DFT results

compound & symmetry & system & functional & remark & result & experiment \\
\hline
Fe2Ni2Ir & #12 & - & DFT-r2SCAN & - & 400–700 nm absorption cross section per volume of a sphere in water in the small-particle limit 11 μm²/μm³; 700–1350 nm absorption cross section per volume of a sphere in water in the small-particle limit 3.2 μm²/μm³ & - \\
SrIr2As2 & #139 & - & TPSS & - & density of states within about 0.2 eV of the Fermi energy 0.423 states/eV per atom & - \\
Ni5AlSb & #123 & - & DFT-r2SCAN & - & elastic stiffness constant C11 216 GPa; elastic stiffness constant C12 122 GPa; elastic stiffness constant C13 156 GPa; elastic stiffness constant C33 235 GPa; elastic stiffness constant C44 104 GPa; elastic stiffness constant C66 97.5 GPa & - \\
D022 Pd3In & - & +1.5% uniaxial strain parallel to [100] & DFT-r2SCAN & - & cell length c 7.457 Å; density 11.18 g/cm^3; average nearest-neighbor distance ⟨d_NN⟩ 2.780 Å; minimum distance from Pd to its nearest neighbors 2.778 Å; maximum distance from Pd to its first-shell neighbors 2.940 Å; average strain perpendicular to the loading direction -0.584 % & unstrained Pd3In (I4/mmm): a = 4.1, c = 7.476 Å \\
ZnAl2SeS3 & #1 & - & DFT-r2SCAN & - & incompressibility 50 GPa & - \\
GeB & #45 & - & DFT (LDA) & - & density of states within about 0.2 eV of the Fermi energy 0.128 states/eV per atom & - \\
V5TaSiC3 & P3m1 & - & DFT (LDA) & - & density of states within about 0.2 eV of the Fermi energy 0.799 states/eV per atom; spin polarization P close to the Fermi level -3.74 %; maximum local spin moment 0.158 μB & - \\
Cd2OS & #122 & holes & r2SCAN with spin–orbit coupling & The undoped crystal's own electrons and holes change the coefficient by 10 μV/K or more up to 10¹⁸ per cm³ at 600 K and up to 10¹⁹ at 900 K, and the second set's often at heavier doping and lower temperature too. Those values, of which some even have their sign reversed, hang on the gap, and on giving electrons and holes the same relaxation time. r2SCAN usually makes a gap too narrow. HSE06 gives these bands a gap of 1.33 eV & S (300 K, doping 1e+18 cm⁻³) 534 uV/K; S (300 K, doping 1e+19 cm⁻³) 340 uV/K; S (300 K, doping 1e+20 cm⁻³) 179 uV/K; S (300 K, doping 1e+21 cm⁻³) 89 uV/K & - \\
AcHS & #194 & absolute temperature 600 K & DFT-r2SCAN & - & lattice thermal conductivity 3.7 W m-1 K-1; lattice thermal conductivity without isotope scattering 3.7 W m-1 K-1; κ_ph with boundary scattering for 100 nm grains 2.7 W m-1 K-1; thermal diffusivity due to phonons 2.0 mm²/s; volumetric heat capacity at constant volume 1.80 MJ/(m³ K); anharmonic phonon linewidth as a percentage of phonon frequency (weighted by heat capacity) 3.5 & - \\
MnFeAl4 & #65 & - & DFT-r2SCAN & - & magnetic moment per atom 0.00 Bohr magnetons per atom & - \\
LaIr2GaGe (1 0 0) surface & #129 & film thickness 6.3 Å & HISS & - & density of states within about 0.2 eV of the Fermi energy 0.422 states/eV per atom & - \\
SrAuIn & #187 & - & DFT-r2SCAN & - & width of the photon-energy range with hyperbolic dispersion 0.00 eV; mean imaginary part of the interband dielectric function from 800 to 2500 nm 21 & - \\
SrO2 & #212 & - & DFT-r2SCAN & - & magnetic moment per atom 0.00 Bohr magnetons per atom & - \\
C14H8Se2 & #14 & - & HSE06+D3(BJ) & - & effective mass of electrons 1.95 m_e & - \\
CrB-type HfAl & Cmcm & - & DFT-r2SCAN & - & resistivity ρ_a at room temperature 15 micro-ohm cm; 300 K resistivity in the b direction 41 micro-ohm cm; electrical resistivity along the c axis at room temperature 35 micro-ohm cm & - \\
Ba4Nd2Cu6O13 & Pmmm & - & DFT-r2SCAN & - & heat of formation -2.06 eV per atom & - \\
Cu2CdSnTe4 & I-42m & +0.75% uniaxial strain along [100] & DFT-r2SCAN & - & lowest zone-center optical phonon frequency (negative if imaginary) 44.00 cm^-1 & - \\
ScMo3Fe8 & P3m1 & - & DFT-r2SCAN & - & magnetic moment per atom 1.57 Bohr magnetons per atom & - \\
Li2SrSiO4 & #121 & - & DFT-r2SCAN & - & heat of formation -2.89 eV per atom & - \\
Ra2PbO4 & #139 & - & DFT-r2SCAN & - & n(Pb 6s) per atom summed over filled states 0.9; band center ε_6s − E_VBM of occupied Pb states -6.61 eV; n(Pb 6p) per atom summed over filled states 0.9; band center ε_6p − E_VBM of occupied Pb states -2.99 eV; n(O 2p) per atom summed over filled states 5.2; band center ε_2p − E_VBM of occupied O states -1.22 eV & - \\
ScInS2 & #160 & at 2 GPa & DFT-HSE06 & - & theoretical smallest valence-to-conduction band gap at the same k-point 2.075 eV & - \\
Ba2Pd4ZnGe3 & #115 & - & DFT-r2SCAN & - & Ba 5d projected DOS at the Fermi level (states/eV per Ba atom) 0.60; Pd 4d projected DOS at the Fermi level (states/eV per Pd atom) 0.30; Zn 3d projected DOS at the Fermi level (states/eV per Zn atom) 0.009; Ge 4s projected DOS at the Fermi level (states/eV per Ge atom) 0.044; Ge 4p projected DOS at the Fermi level (states/eV per Ge atom) 0.83 & - \\
Tl2CS3 & C2/c & - & r2SCAN+rVV10 shifted to the HSE06 gap & - & theoretical absorption onset energy minus bandgap 0.28 eV; absorption threshold for vertical transitions at α = 10 μm⁻¹ 2.51 eV; direct optical absorption coefficient α at λ = 589 nm 0.00 per μm; maximum theoretical PV efficiency for a 0.5-micrometer-thick absorber (direct absorption only) 12.1 % & - \\
CuZrF6 & C2/m & - & DFT-r2SCAN & - & ΔE_hull 49 meV per atom; crystal binding energy relative to isolated atoms 5.02 eV per atom; density 3.52 g/cm^3 & - \\
Nb6CP2 & #12 & - & rMS-RPBEl & - & density of states within about 0.4 eV of the Fermi energy 0.446 states/eV per atom & - \\
kesterite Ag2ZnGeS4 & - & hydrogen at an interstitial site (H_i) & r2SCAN with HSE06 band edges & - & charge-state transition level (+1/-1) referenced to the VBM 1.65 eV; charge-state transition level (+1/-1) under the CBM 0.51 eV & - \\
ScGa in contact with Si(111) & - & - & r2SCAN with HSE06 band edges & this method failed its lab check & barrier height Φ_Bn 0.27 eV; barrier height Φ_Bp 0.85 eV & - \\
LaCo2As2 & I4/mmm & (103) surface, ending in Co over As & DFT-r2SCAN & - & local magnetic moment of the topmost Co atoms 1.75 μB & - \\
LaNp2O6 & #2 & - & r2SCAN+U & - & n(Np 5f) per atom summed over filled states 3.6; band center ε_5f − E_VBM of occupied Np states -1.50 eV; n(O 2p) per atom summed over filled states 4.6; band center ε_2p − E_VBM of occupied O states -3.13 eV & - \\
Ca4RhO6 & #167 & - & DFT-r2SCAN & - & incompressibility 121 GPa & - \\
Bi3In5S12 & #12 & sulfur-on-bismuth antisite defect (S_Bi), 4i, frac. coords. 0.32 0 0.77, growth conditions minimizing the defect's E_form & r2SCAN with HSE06 band edges & further charges may be stable & ΔE_f(q = +1) with the Fermi energy at the VBM -0.05 eV; ΔE_f(q = -1) with the Fermi energy at the VBM 2.47 eV & - \\
Ca2PdSe & R-3m & - & PET-OMat-S (machine-learned potential) & - & lowest zone-center optical phonon frequency (negative if imaginary) 87.41 cm^-1; average κ_L at room temperature 1.822 W m-1 K-1; in-plane (⊥ c) lattice thermal conductivity at room temperature 1.690 W m-1 K-1; lattice thermal conductivity κ_L along c at room temperature 2.086 W m-1 K-1; mean phonon thermal conductivity κ_ph at room temperature, excluding phonon-isotope scattering 1.848 W m-1 K-1 & - \\